First-principles data

The (21-30) surface of Ba3N in P6_3/mcm, hexagonal (outermost layer Ba, subsurface Ba, Ba and 2 N) was studied in r2SCAN+rVV10, where its work function equals 2.56 eV. inverse spinel magnesium orthostannate in Imma, orthorhombic was studied in r²SCAN, where its εs equals 8.1. Experimentally, Mg2SnO4 (alloy, Fd-3m) has a static permittivity of 7.6 (microwave cavity). BiCaLi in Pnma, orthorhombic was studied in r²SCAN, where its volume per atom equals 26.0 Å3/atom. Within r²SCAN, PdSnZr4 in P4/mcc, tetragonal is found to have a bare conduction-electron plasma energy Ep of 2.82 eV, a smallest principal value of unscreened ħω_p of 2.19 eV, a lowest plasmon energy of 15.18 eV, a plasmonic figure of merit −ε′/ε″ at 633 nm of 0.14, a solar absorptance αs (opaque) of 42 % and a daylight transmission at 10 nm thickness of 27 %. Within r2SCAN and r2SCAN+rVV10, Ba2Se4Ti in P2_1/m, monoclinic is found to have a wavenumber of the highest-lying longitudinal polar phonon of 383 cm^-1. Within HSE06, BaLa2Se4 in I-42d, tetragonal is found to have a HSE06 maximum zone-center phonon frequency without the non-analytical term correction of 171 cm^-1, an IR intensity of the strongest mode (HSE06) of 408 km/mol per formula unit, a volume-normalized sum of all IR mode intensities calculated with HSE06 of 9.87 km/mol per Å³ and a strongest IR line intensity normalized to the sum of all IR intensities, calculated with HSE06 of 21 %. Within r²SCAN, amorphous Fe63B25Zr12 (remark: a learned potential made the glass) is found to have a density (d) of 7.100 g/cm^3 and a ΔEf of -0.061 eV per atom. The (001) surface of arsenic trioxide in P2_1, monoclinic was studied in band alignment in G0W0 (on r2SCAN's bands), where its surface G₀W₀ ionization energy (IE) of the lowest-energy facet equals 7.47 eV and its depth of the G0W0 quasiparticle conduction band edge below the vacuum level equals 1.79 eV. gadolinium orthoferrite in Pnma, orthorhombic was studied in r2SCANh, where its formation energy equals -2.84 eV per atom. As measured, GdFeO3 (Pnma) has a formation enthalpy of -1360 kJ/mol (298.15 K, solid-state electrochemical cells and DSC). Within r²SCAN, lanthanum platinum borocarbide in I4/mmm, tetragonal is found to have a bulk modulus K of 201 GPa. Fe2InTi in P4/mmm, tetragonal was studied in r²SCAN, where its interband ε2 at 3 eV equals 13 and its interband ε2 at 5 eV equals 5.6. The (01-12) surface of Co4Fe3Ge2 in P-3m1, trigonal was studied in r²SCAN, where its work function equals 4.36 eV. Within r²SCAN, manganese in Cmcm, orthorhombic is found to have a worst-axis resistivity scaling figure of merit ρ0 × λ of 15.2 ×10⁻¹⁶ Ω m². Ge2Sn5Sr4 in P2/m, monoclinic was studied in r²SCAN, where its PDOS(EF) of strontium 4d orbitals per eV per atom of Sr equals 0.39, its PDOS(EF) of tin 5s orbitals per eV per atom of Sn equals 0.059, its PDOS(EF) of tin 5p orbitals per eV per atom of Sn equals 0.40, its PDOS(EF) of germanium 4s orbitals per eV per atom of Ge equals 0.073 and its PDOS(EF) of germanium 4p orbitals per eV per atom of Ge equals 0.28. Within r²SCAN, Ir6ZnGa5 in Immm is found to have an electric field gradient Vzz at Zn of 0.23 ×10²¹ V/m², an EFG asymmetry parameter η at the Zn site of 0.37, a size of the Zn NMR quadrupolar coupling CQ of 0.665 MHz and a position of the highest-frequency peak in the zinc NQR spectrum of 0.194 MHz. LiNi4O8 in C2/m was studied in r2SCAN+U, where its theoretical density equals 4.64 g/cm^3 and its decomposition energy ΔEd (compound minus competing phases) equals 82 meV atom⁻¹. Within PBEsol, Hf3ZrIn2 in P-3m1 is found to have a polycrystalline longitudinal sound velocity of 4.046 km/s, a transverse wave speed cT in a polycrystalline solid of 2.154 km/s and a Debye temperature from elastic constants of 259.1 K. The (100) surface of Ca2Ag3In2 in C2/m (10.2 Å film) was studied in PET-OMAD-S (machine-learned potential), where its surface energy per unit area equals 0.64 J/m2. tetragonal In (001) on a monoclinic HfO2 (11-1) substrate was studied in r2SCAN+rVV10, where its shortest interatomic distance across the interface equals 2.18 Å and its interfacial dipole energy equals 0.01 eV. platinum disulfide in P6_3mc, hexagonal (for T = 300 K) was studied in r2SCAN+rVV10, where its force from third-order IFCs as % of that from second-order IFCs at classical thermal displacements equals 12, its percentage contribution of four-phonon processes to the scattering of heat-carrying phonons equals 6 and its percentage of lattice thermal conductivity from wave-like tunnelling equals 0.00. Bi2La4PSb in P2/m, monoclinic was studied in r2SCAN+rVV10, where its EF-referenced center of mass of the occupied P 3p partial DOS equals -1.98 eV. Within r²SCAN, Ca3N4Np in I4/mmm, tetragonal is found to have an avg. Bader vol. (Ca) of 12.1 Å3, an avg. Bader vol. (Np) of 15.9 Å3 and an avg. Bader vol. (N) of 16.1 Å3. Cu2NiO6Pa in C2/c, monoclinic was studied in r2SCAN+U, where its Cu spin moment magnitude (with SOC) equals 0.65 μB and its Ni spin moment magnitude (with SOC) equals 1.09 μB. CrPt4Zn in P4/mmm, tetragonal was studied in r²SCAN (remark: not the ground state), where its density of states within about 0.2 eV of the Fermi energy equals 0.523 states/eV per atom, its spin polarization near the Fermi level equals 31.96 % and its highest spin moment of any atom equals 2.495 μB. Within r2SCAN+U, MgMnO3 in R-3 is found to have a saturation magnetization of 0.72 T. Within r2SCAN+rVV10, InLiSTe in Cc, monoclinic is found to have a dNN(Li–S) of 2.42 Å, a dNN(In–S) of 2.50 Å and a dNN(Li–Te) of 2.75 Å. Al3RhSc2Si2Y in Amm2, orthorhombic was studied in r²SCAN, where its bare conduction-electron plasma energy Ep equals 2.74 eV, its smallest principal value of unscreened ħω_p equals 2.60 eV, its lowest plasmon energy equals 15.90 eV, its solar absorptance αs (opaque) equals 50 %, its daylight transmission at 10 nm thickness equals 23 % and its spectral extent of optical hyperbolicity equals 0.00 eV. CuIrS2 in P2_1/m, monoclinic was studied in LDA+U, where its electron band mass equals 0.33 m_e. Electrons in MgPSe2S in C2/m was studied in HSE06 with spin–orbit coupling, where its thermopower at 600 K for a doping level of 1e+18 cm⁻³ equals -662 μV/K, its thermopower at 600 K for a doping level of 1e+19 cm⁻³ equals -464 μV/K, its thermopower at 600 K for a doping level of 1e+20 cm⁻³ equals -269 μV/K and its thermopower at 600 K for a doping level of 1e+21 cm⁻³ equals -96 μV/K. AsCaMgSbSr in Cmc2_1, orthorhombic was studied in r2SCAN+rVV10, where its size of the As NMR quadrupolar coupling CQ equals 42.0 MHz and its position of the highest-frequency peak in the arsenic NQR spectrum equals 21.6 MHz. AgRh2Zn9 in P4/mmm, tetragonal was studied in r²SCAN, where its spectral extent of optical hyperbolicity equals 0.00 eV and its average interband ε₂ between 800 and 2500 nm equals 46. Within r²SCAN, CaPt3Si2 in C2/m, monoclinic is found to have an elastic stiffness C46 of 4.0 GPa.